Computed values

Ag₂InGaTe₂Se₂ (space group C2)
functional: r²SCAN+SOC
remark: The undoped crystal's own electrons and holes change the coefficient by 10 μV/K or more up to 10¹⁸ per cm³ at 600 K and up to 10¹⁹ at 900 K, and the second set's often at heavier doping and lower temperature too. Those values, of which some even have their sign reversed, hang on the gap, and on giving electrons and holes the same relaxation time. r2SCAN usually makes a gap too narrow. HSE06 gives these bands a gap of 0.99 eV
undoped conductivity over relaxation time (best conducting, 300 K): 2.7e-05 ×10¹⁸ per Ω m s
undoped conductivity over relaxation time (best conducting, 600 K): 0.017 ×10¹⁸ per Ω m s
undoped conductivity over relaxation time (best conducting, 900 K): 0.18 ×10¹⁸ per Ω m s
undoped conductivity over relaxation time (second, 300 K): 2.7e-05 ×10¹⁸ per Ω m s
undoped conductivity over relaxation time (second, 600 K): 0.017 ×10¹⁸ per Ω m s
undoped conductivity over relaxation time (second, 900 K): 0.18 ×10¹⁸ per Ω m s

Hf₅Hg₄Al (space group P4/mmm)
functional: r²SCAN+SOC
volume: 20.0 Å³/atom

LuTi₂Ga₄ (space group I4/mmm)
functional: r2SCAN
quadrupole coupling size (Ti): 15.5 MHz
highest NQR line (Ti): 3.33 MHz
field gradient Vzz (Ga): -6.90 ×10²¹ V/m²
field gradient's asymmetry (Ga): 0.36
quadrupole coupling size (Ga): 28.5 MHz
highest NQR line (Ga): 14.6 MHz

LaIrGe₃ (space group I4mm)
functional: SevenNet-0 (machine-learned potential)
volume: 20.4 Å³/atom

HfNbMn₃Al (space group P6₃mc), (10-10)-oriented surface
functional: r2SCAN
surface energy: 2.25 J/m2

triclinic zinc molybdenum oxide, (0 1 0)-oriented surface, outermost layer a half-occupied layer of O, subsurface ZnMoO (out of Zn₂MoO₂), a half-occupied layer of O and 3 O, from the bulk band edges
functional: r2SCAN
surface electron affinity: 3.83 eV

I4/mcm TlInTe2(110) on P-3m1 Nd2O2Se(0001)
functional: r²SCAN+rVV10 with HSE06 band edges
remark: 4f levels left out
valence offset (film less substrate): 0.31 eV
conduction offset (film less substrate): -1.76 eV

Ti5NbPt2 (space group P-4m2), (100) surface, ending in Ti over Ti2Pt
functional: r2SCAN
work function: 3.39 eV

FeBi₂F₈ (space group C2/m)
functional: HSE06
volume: 14.9 Å³/atom

ordered Mg₀.₅Hg₀.₅S (space group P2₁/m)
functional: r²SCAN+rVV10
density: 4.804 g/cm³
mean distance to the nearest neighbour: 2.430 Å
lattice constant a: 6.184 Å
lattice constant b: 4.057 Å
lattice constant c: 7.979 Å
β of the conventional cell: 93.37 °

Zr₅Ga₃O (space group P6₃/mcm)
functional: r2SCAN
plasma energy: 2.4 eV
root mean square Fermi speed: 0.25 ×10⁶ m/s
coupling weighted logarithmic mean phonon energy: 13 meV
coupling weighted root mean square phonon energy: 17 meV
lambda times mean square phonon energy: 250 meV²
phonon energy below which half of lambda lies: 13 meV

phosphoryl tribromide (space group Pnma)
functional: r²SCAN+rVV10
volume: 27.2 Å³/atom
experiment: volume = 29.13 Å³/atom (diffraction)

Ba₀.₃₈₁Pb₀.₆₁₉TiO₃ (space group P4mm), randomly substituted solid solution
functional: r2SCAN
volume: 13.0 Å³/atom

KMnPO4 (space group P-1)
functional: r²SCAN+U
bulk over shear modulus: 1.90
longitudinal sound speed: 4.33 km/s
transverse sound speed: 2.41 km/s
mean sound speed: 2.68 km/s
Debye temperature: 324 K
minimum lattice thermal conductivity: 0.84 W/(m K)

Bi₂NiS₄ (space group C2/m)
functional: r²SCAN+rVV10
density: 6.48 g/cm³
cohesive energy: 3.62 eV/atom

Mg₄In₂N (space group I4₁/amd), (1 0 3)-oriented surface, outermost layer Mg (out of Mg₂In), subsurface MgIn (out of Mg₂In) and Mg₂InN
functional: r2SCAN
work function: 3.65 eV